DFT results

| compound | space group | system | functional | remark | result |
|---|---|---|---|---|---|
| Zr3TiN4O2 | Cm | - | HSE | - | highest phonon frequency at q = 0 for the cell used in the calculation 712.2 1/cm |
| M'-GdTaO4 (001)/cubic NaCl (110) interface | - | - | r2SCAN+rVV10 | - | interfacial work of separation 0.754 J/m²; d_min (film–substrate) 2.22 Å; interfacial dipole 0.981 eV |
| Sc3Zr3RuTe2 | P-62m | - | r²SCAN | - | total DOS at the Fermi energy calculated with SOC 0.45 per eV per atom |
| Zn2MoO4(TeO3) | P21 | oxygen self-interstitial | r2SCAN with HSE06 band edges | further charges may be stable | (2+/0) CTL above the VBM 0.99 eV; (2+/0) CTL below the CBM 3.81 eV; (0/2-) CTL above the VBM 2.71 eV; (0/2-) CTL below the CBM 2.09 eV |
| K2HgSnPo4 | I-42m | - | r2SCAN+rVV10 | - | splitting of the top two valence bands 0.01 eV |
| SrPd2Al5 | Immm | - | r²SCAN | - | modulus of rigidity (G) 48.1 GPa; elastic modulus (E) 121 GPa; Poisson's ratio 0.26; theoretical density 4.78 g/cm3; bulk modulus under hydrostatic loading 83.1 GPa; universal elastic anisotropy index 0.11 |
| La2Pd4Al3 | Cmce | pH: 7 | a Pourbaix diagram (r2SCAN, with tabulated energies of ions and oxides) | - | energy above the Pourbaix hull at pH = 7 and E = 1.23 V 4.50 eV atom⁻¹; dissolved plus gaseous atom fraction on an O- and H-free basis (pH = 7, E = 1.23 V) 22 %; Pilling–Bedworth ratio for the O-containing solids formed at pH 7 and 1.23 V 1.4 |
| Sc3Pd4Cu | R-3m | - | r²SCAN | - | principal EFG component Vzz at the Cu site -0.17 ×10²¹ V/m²; copper electric field gradient (EFG) asymmetry parameter 0.00; magnitude of CQ(Cu) 0.904 MHz; highest-frequency Cu NQR line 0.452 MHz |
| Na2MgCl4 | Pbam | - | r²SCAN | - | Cl 3p orbital occupancy per atom 5.8; centre of gravity of the occupied Cl 3p states with respect to the top of the valence band -1.17 eV |
| LaScNi4 | F-43m | - | r²SCAN | - | average volume per atom 14.9 Å3/atom |
| Li3DySb2 | P-3m1 | antimony vacancy, at the chemical potential limit most favorable to the defect | r2SCAN with HSE06 band edges | further charges may be stable | energy of defect formation with the Fermi level at the gap centre 0.76 eV |
| Ta3Nb2 | R-3m | on the lattice of Ta3Mo2 | HSE | - | wavenumber of the lowest-lying optical phonon at the Brillouin zone centre (negative if imaginary) 115.7 1/cm |
| CsSrInS3 | Cmcm | - | vdW-DF3-opt2 | - | calculated Eg 1.62 eV |
| FeScIrO6 | P-31c | at a temperature of 600 K | r2SCAN+U | - | phonon thermal conductivity along the a axis 2.9 W m⁻¹ K⁻¹; κph ∥ b 2.9 W m⁻¹ K⁻¹; lattice thermal conductivity along the c axis 2.6 W m⁻¹ K⁻¹ |
| AgNiF3 | Pnma | - | r2SCAN+U shifted to the HSE06 gap | - | n∞ 1.66; electronic contribution to the dielectric constant 2.76; index of refraction n for 589 nm light 1.68; birefringence Δn at long wavelengths 0.002; birefringence at 589 nm 0.002; Abbe number (νd) 52 |
| Sb3Se2 | C2/m | - | r2SCAN+D4 | - | average volume per atom 29.0 Å3/atom |